At the DFT-r2SCAN level, the Mg-Zr compound Mg3Zr2 (R-3m) shows an energy above hull of 81 meV/atom, a cohesive energy of 3.24 eV/atom, a states at Fermi level of 0.53 per eV per atom, an unenhanced Sommerfeld coefficient of 6.25 mJ/(mol K²) and a density of 3.78 g/cm³.
At the DFT-r2SCAN level, the Pd-Au-Al compound PdAu2Al2 (Cmc21) shows an energy above hull of 51 meV/atom, a cohesive energy of 4.14 eV/atom, a states at Fermi level of 0.29 per eV per atom, an unenhanced Sommerfeld coefficient of 3.40 mJ/(mol K²), a density of 11.49 g/cm³ and a formation energy with spin-orbit coupling of -0.532 eV/atom.
At the r2SCAN+rVV10 level, the Sr-Pd-Bi compound Sr2Pd3Bi4 (Fmmm) shows an energy above hull of 82 meV/atom, a cohesive energy of 3.62 eV/atom, a states at Fermi level of 0.46 per eV per atom, an unenhanced Sommerfeld coefficient of 9.72 mJ/(mol K²), a density of 9.23 g/cm³ and a formation energy with spin-orbit coupling of -0.554 eV/atom.
At the DFT-r2SCAN level, AuSrBaGe2Si (Fmmm) shows an energy above hull of 31 meV/atom, a cohesive energy of 3.97 eV/atom, a states at Fermi level of 0.16 per eV per atom, an unenhanced Sommerfeld coefficient of 2.22 mJ/(mol K²), a density of 6.35 g/cm³ and a formation energy with spin-orbit coupling of -0.694 eV/atom.
At the DFT-r2SCAN level, the Sc-Zr-Cu compound ScZr2Cu (Immm) shows an energy above hull of 85 meV/atom, a cohesive energy of 4.88 eV/atom, a states at Fermi level of 0.89 per eV per atom, an unenhanced Sommerfeld coefficient of 8.36 mJ/(mol K²) and a density of 5.89 g/cm³.
At the r2SCAN+rVV10 level, potassium thorium plutonium sulfide (K4ThPu3S8) (R-3m) shows an energy above hull of 9 meV/atom, a cohesive energy of 4.85 eV/atom, a states at Fermi level of 0.58 per eV per atom, an unenhanced Sommerfeld coefficient of 21.8 mJ/(mol K²), a density of 5.26 g/cm³ and a formation energy with spin-orbit coupling of -1.971 eV/atom.
At the DFT-r2SCAN level, VRu2Rh (P4/mmm) shows an energy above hull of 63 meV/atom, a cohesive energy of 5.88 eV/atom, a states at Fermi level of 0.93 per eV per atom, an unenhanced Sommerfeld coefficient of 8.76 mJ/(mol K²) and a density of 11 g/cm³.
At the DFT-r2SCAN level, Nb3B2As (P63/mmc) shows an energy above hull of 87 meV/atom, a cohesive energy of 6.50 eV/atom, a states at Fermi level of 0.22 per eV per atom, an unenhanced Sommerfeld coefficient of 3.12 mJ/(mol K²) and a density of 7.42 g/cm³.
When Ni2MnGa (cubic austenite, Fm-3m) is measured, the density is 8.1 g/cm³ (single crystal, composition close to stoichiometric). At the DFT-r2SCAN level, Ni2MnGa (I4/mmm) shows an energy above hull of 0.0 meV/atom, a cohesive energy of 4.23 eV/atom, a states at Fermi level of 0.35 per eV per atom, an unenhanced Sommerfeld coefficient of 3.36 mJ/(mol K²) and a density of 8.38 g/cm³.
At the DFT-r2SCAN level, the Hf-Cu-Bi compound Hf2CuBi3 (P-4m2) shows an energy above hull of 104 meV/atom, a cohesive energy of 3.99 eV/atom, a states at Fermi level of 0.61 per eV per atom, an unenhanced Sommerfeld coefficient of 8.64 mJ/(mol K²), a density of 12.32 g/cm³ and a formation energy with spin-orbit coupling of -0.063 eV/atom.
At the DFT-r2SCAN level, IrCaBO5 (P-1) shows an energy above hull of 79 meV/atom, a cohesive energy of 5.70 eV/atom, a states at Fermi level of 0.19 per eV per atom, an unenhanced Sommerfeld coefficient of 3.52 mJ/(mol K²), a density of 6.45 g/cm³ and a formation energy with spin-orbit coupling of -2.019 eV/atom.
According to DFT-r2SCAN, the Mn-Fe-Co-Ga compound Mn4FeCo10Ga5 (R-3m) has an energy above hull of 0.0 meV/atom, a cohesive energy of 4.18 eV/atom, a states at Fermi level of 0.57 per eV per atom, an unenhanced Sommerfeld coefficient of 26.6 mJ/(mol K²) and a density of 8.74 g/cm³.
According to DFT-r2SCAN, Ti2MoTc3 (P4/mmm) has an energy above hull of 20 meV/atom, a cohesive energy of 6.07 eV/atom, a states at Fermi level of 0.66 per eV per atom, an unenhanced Sommerfeld coefficient of 9.42 mJ/(mol K²) and a density of 9.05 g/cm³.
At the DFT-r2SCAN level, the Ti-Pt-Zn compound Ti4Pt5Zn (P4/mmm) shows an energy above hull of 27 meV/atom, a cohesive energy of 5.80 eV/atom, a states at Fermi level of 0.45 per eV per atom, an unenhanced Sommerfeld coefficient of 10.7 mJ/(mol K²), a density of 13.53 g/cm³ and a formation energy with spin-orbit coupling of -0.925 eV/atom.
According to r2SCAN+rVV10, barium palladium antimonide (Ba6PdSb2) (P-62m) has an energy above hull of 79 meV/atom, a cohesive energy of 3.41 eV/atom, a states at Fermi level of 0.86 per eV per atom, an unenhanced Sommerfeld coefficient of 18.27 mJ/(mol K²), a density of 5.45 g/cm³ and a formation energy with spin-orbit coupling of -0.811 eV/atom.
According to r2SCAN+rVV10, La6CBi2 (Fm-3m) has an energy above hull of 74 meV/atom, a cohesive energy of 4.86 eV/atom, a states at Fermi level of 0.91 per eV per atom, an unenhanced Sommerfeld coefficient of 19.35 mJ/(mol K²), a density of 7.85 g/cm³ and a formation energy with spin-orbit coupling of -0.600 eV/atom.
At the r2SCAN+rVV10 level, manganese gallium chromium telluride (MnGaCr2Te6) (R3) shows an energy above hull of 92 meV/atom, a cohesive energy of 3.25 eV/atom, a states at Fermi level of 0.22 per eV per atom, an unenhanced Sommerfeld coefficient of 5.2 mJ/(mol K²), a density of 6.34 g/cm³ and a formation energy with spin-orbit coupling of -0.350 eV/atom.
In experiments on SrRh2 (Fd-3m), the Sommerfeld coefficient is 27.3 mJ/(mol K²) (by heat capacity, on a polycrystal) and the density is 8.605 g/cm³ (Cu2Mg type (C15)). According to DFT-r2SCAN, SrRh2 (Fd-3m) has an energy above hull of 0.0 meV/atom, a cohesive energy of 4.50 eV/atom, a states at Fermi level of 0.78 per eV per atom, an unenhanced Sommerfeld coefficient of 5.52 mJ/(mol K²) and a density of 8.56 g/cm³.
At the DFT-r2SCAN level, Hf3NbZn12 (P4/mmm) shows an energy above hull of 21 meV/atom, a cohesive energy of 2.91 eV/atom, a states at Fermi level of 0.53 per eV per atom, an unenhanced Sommerfeld coefficient of 20.0 mJ/(mol K²), a density of 9.35 g/cm³ and a formation energy with spin-orbit coupling of -0.211 eV/atom.
At the DFT-r2SCAN level, Sc5MgIn2 (Amm2) shows an energy above hull of 29 meV/atom, a cohesive energy of 3.67 eV/atom, a states at Fermi level of 0.75 per eV per atom, an unenhanced Sommerfeld coefficient of 14.16 mJ/(mol K²) and a density of 4.34 g/cm³.
According to DFT-r2SCAN, the Nb-Pd-Cu compound Nb2PdCu (P4/mmm) has an energy above hull of 69 meV/atom, a cohesive energy of 5.33 eV/atom, a states at Fermi level of 0.65 per eV per atom, an unenhanced Sommerfeld coefficient of 6.08 mJ/(mol K²) and a density of 9.55 g/cm³.
According to DFT-r2SCAN, the La-Ni-Zn compound La3Ni2Zn4 (C2/m) has an energy above hull of 36 meV/atom, a cohesive energy of 3.34 eV/atom, a states at Fermi level of 0.70 per eV per atom, an unenhanced Sommerfeld coefficient of 14.76 mJ/(mol K²) and a density of 6.85 g/cm³.
According to DFT-r2SCAN, Ba4Ag (P4/nbm) has an energy above hull of 58 meV/atom, a cohesive energy of 2.25 eV/atom, a states at Fermi level of 1.20 per eV per atom, an unenhanced Sommerfeld coefficient of 14.10 mJ/(mol K²) and a density of 4.04 g/cm³.
At the r2SCAN+rVV10 level, potassium rhodium neptunium selenide (KRhNpSe3) (P21/m) shows an energy above hull of 117 meV/atom, a cohesive energy of 4.53 eV/atom, a states at Fermi level of 0.34 per eV per atom, an unenhanced Sommerfeld coefficient of 4.74 mJ/(mol K²), a density of 6.17 g/cm³ and a formation energy with spin-orbit coupling of -1.215 eV/atom.
According to DFT-r2SCAN, the Mg-Pd-In compound Mg2Pd2In (Fdd2) has an energy above hull of 95 meV/atom, a cohesive energy of 3.32 eV/atom, a states at Fermi level of 0.35 per eV per atom, an unenhanced Sommerfeld coefficient of 4.15 mJ/(mol K²) and a density of 6.97 g/cm³.
At the DFT-r2SCAN level, the Zr-V-Ga compound Zr2VGa2 (P4/mbm) shows an energy above hull of 0.0 meV/atom, a cohesive energy of 4.93 eV/atom, a states at Fermi level of 0.27 per eV per atom, an unenhanced Sommerfeld coefficient of 3.20 mJ/(mol K²) and a density of 6.70 g/cm³.
According to DFT-r2SCAN, the Pd-Au-Sn compound Pd2AuSn4 (R-3m) has an energy above hull of 0.0 meV/atom, a cohesive energy of 3.86 eV/atom, a states at Fermi level of 0.34 per eV per atom, an unenhanced Sommerfeld coefficient of 5.60 mJ/(mol K²), a density of 9.55 g/cm³ and a formation energy with spin-orbit coupling of -0.332 eV/atom.
According to DFT-r2SCAN, the Y-Mg-Pt-Au compound Y3Mg3PtAu2 (P-62m) has an energy above hull of 10 meV/atom, a cohesive energy of 4.16 eV/atom, a states at Fermi level of 0.84 per eV per atom, an unenhanced Sommerfeld coefficient of 17.82 mJ/(mol K²), a density of 7.71 g/cm³ and a formation energy with spin-orbit coupling of -0.838 eV/atom.
At the DFT-r2SCAN level, magnesium tantalum nitride (MgTaN2) (I41/amd) shows an energy above hull of 72 meV/atom, a cohesive energy of 6.10 eV/atom, a states at Fermi level of 0.20 per eV per atom, an unenhanced Sommerfeld coefficient of 1.92 mJ/(mol K²), a density of 9.53 g/cm³ and a formation energy with spin-orbit coupling of -1.287 eV/atom.
At the DFT-r2SCAN level, calcium nickel boride (Ca2Ni21B6) (Fm-3m) shows an energy above hull of 40 meV/atom, a cohesive energy of 5.01 eV/atom, a states at Fermi level of 0.60 per eV per atom, an unenhanced Sommerfeld coefficient of 40.9 mJ/(mol K²) and a density of 7.77 g/cm³.
According to DFT-r2SCAN, the La-Au-Sn compound La2AuSn3 (Fmmm) has an energy above hull of 64 meV/atom, a cohesive energy of 4.29 eV/atom, a states at Fermi level of 0.39 per eV per atom, an unenhanced Sommerfeld coefficient of 5.52 mJ/(mol K²), a density of 8.08 g/cm³ and a formation energy with spin-orbit coupling of -0.785 eV/atom.
At the r2SCAN+rVV10 level, lanthanum palladium antimonide (LaPdSb3) (Pbcm) shows an energy above hull of 0.0 meV/atom, a cohesive energy of 4.24 eV/atom, a states at Fermi level of 0.24 per eV per atom, an unenhanced Sommerfeld coefficient of 2.80 mJ/(mol K²), a density of 7.79 g/cm³ and a formation energy with spin-orbit coupling of -0.830 eV/atom.